Q: What does r2SCAN give for CaLaPdGa (space group F-43m)?
A: The energy above hull is 105 meV/atom, the cohesive energy is 3.86 eV/atom, the states at Fermi level is 0.74 per eV per atom, the unenhanced Sommerfeld coefficient is 6.92 mJ/(mol K²) and the density is 6.02 g/cm³.

Q: What does r2SCAN+rVV10 give for amorphous In53Ga18Zn15Sn14 oxide (remark: a learned potential made the glass)?
A: The vibrational entropy at 300 K is 2.59 k_B per atom and the zero-point energy is 62.9 meV/atom.

Task: estimate the r2SCAN result for L12 TaIr3.
Answer: volume at 300 K 14.90 Å³/atom, density at 300 K 21.11 g/cm³, static bulk modulus 350 GPa, bulk modulus at 0 K 347 GPa, bulk modulus at 300 K 342 GPa and heat capacity at constant pressure at 300 K 97.6 J/(mol K)
Measurements on it find a volume of 14.67 Å³/atom (diffraction) and a density of 20.6 g/cm³ (approximate).

Task: estimate the r2SCAN result for V5Ge2As (space group I4/mcm).
Answer: energy above hull 91 meV/atom, cohesive energy 4.64 eV/atom, states at Fermi level 0.77 per eV per atom, unenhanced Sommerfeld coefficient 14.56 mJ/(mol K²) and density 7.18 g/cm³

Q: What does r2SCAN give for SrCO3 (strontium carbonate) (space group P21/m)?
A: The isochoric heat capacity (50 K) is 20.0 J/(mol K), the isochoric heat capacity (100 K) is 47.0 J/(mol K), the isochoric heat capacity (200 K) is 69.5 J/(mol K), the isochoric heat capacity (298 K) is 81.5 J/(mol K), the isochoric heat capacity (600 K) is 104.0 J/(mol K) and the isochoric heat capacity (1000 K) is 115.5 J/(mol K).
As measured, SrCO3 (Pnma) has a heat capacity of 81.4 J/(mol K) (298.15 K, evaluated compilation).

Task: estimate the PBEsol+DMFT result for RuCu5Al4 (space group P3m1).
Answer: electronic heat capacity coefficient γ 14.42 mJ/(mol K²)

Task: estimate the r2SCAN result for AgGa5 (space group Cmmm).
Answer: energy above hull 137 meV/atom, cohesive energy 2.71 eV/atom, states at Fermi level 0.35 per eV per atom, unenhanced Sommerfeld coefficient 4.92 mJ/(mol K²) and density 7.18 g/cm³

Task: estimate the PBEsol+DMFT result for Ag2RhI6 (space group R-3).
Answer: electronic heat capacity coefficient γ 31.761 mJ/(mol K²)

Q: What does r2SCAN give for Zr6CuAl (space group I4/mmm)?
A: The energy above hull is 91 meV/atom, the cohesive energy is 5.31 eV/atom, the states at Fermi level is 0.99 per eV per atom, the unenhanced Sommerfeld coefficient is 18.64 mJ/(mol K²) and the density is 6.29 g/cm³.

Q: What does r2SCAN give for SrPt2P (space group P6222)?
A: The energy above hull is 4 meV/atom, the cohesive energy is 5.19 eV/atom, the states at Fermi level is 0.41 per eV per atom, the unenhanced Sommerfeld coefficient is 3.88 mJ/(mol K²), the density is 10.64 g/cm³ and the formation energy with spin-orbit coupling is -1.028 eV/atom.

Q: What does PBEsol+DMFT give for HfRu2P2 (space group I4/mmm)?
A: The electronic heat capacity coefficient γ is 4.200 mJ/(mol K²).

Q: What does r2SCAN, harmonic give for Ca7La2Y2O9 (space group I4/mmm)?
A: The ratio of the lowest phonon gap's upper edge to its lower (1 if there is no gap) by r2SCAN is 1, the zero-point energy by r2SCAN is 48.5 meV per atom and the vibrational entropy at 298 K by r2SCAN is 490 J/(mol K).